crystal, symmetry, method, volume [Å³ per atom], experiment
Zr, Fm-3m, SCAN, 23.1, Zr (Im-3m): volume = 23.72 Å³/atom (diffraction)